First-principles data

Ga2AlN3 (P3m1) by TPSS → calculated E_gap 2.17 eV [experiment: Ga2AlN3 (alloy, P63mc): band gap = 4.09 eV (film, photoluminescence peak)]
TiTa6W (R3m) by isotropic Eliashberg theory in PBEsol → isotropic Eliashberg Tc 7.9 K
PdSeO3 (P21/m) by PBE → net spin moment 0.00 μ_B/atom
SrMgZn4P4 (C2/m) by r²SCAN (remark: without LO-TO splitting) → highest-frequency Γ mode without LO–TO splitting 339 cm⁻¹
KPrSiS4 (P21) by r²SCAN (remark: 4f moments left out) → net spin moment 0.00 μ_B/atom
K2TlBiCl6 (Pc) by r²SCAN+rVV10 → mean atomic volume 30.7 Å3/atom
Li2NiGa2 (R3m) by r²SCAN → crystallographic density Dx 5.45 g/cc, cohesion energy 2.98 eV atom⁻¹, density of states at the Fermi energy 0.35 per eV per atom
YScInN3 (P3m1), (11-20) facet, 10.1 Å film by revPBE → E_vac − E_CBM 2.15 eV
SrMg2N2 (P-3m1) by PBE → conduction-band effective mass 0.20 m_e
Na2NiN (P2/c) by r²SCAN → site magnetic moment (max.) 0.48 μ_B, magnetization 0.00 T, energy change from FM to the most stable non-FM ordering -3 meV per magnetic atom
KH (Fm-3m) by PBEsol → mean atomic volume 22.0 Å3/atom [experiment: volume = 23.15 Å³/atom (diffraction)]
omega-phase titanium, at 4 GPa by MEAM (force field) → lowest q = 0 optical phonon frequency ν_opt (minus sign if imaginary) 68.85 cm⁻¹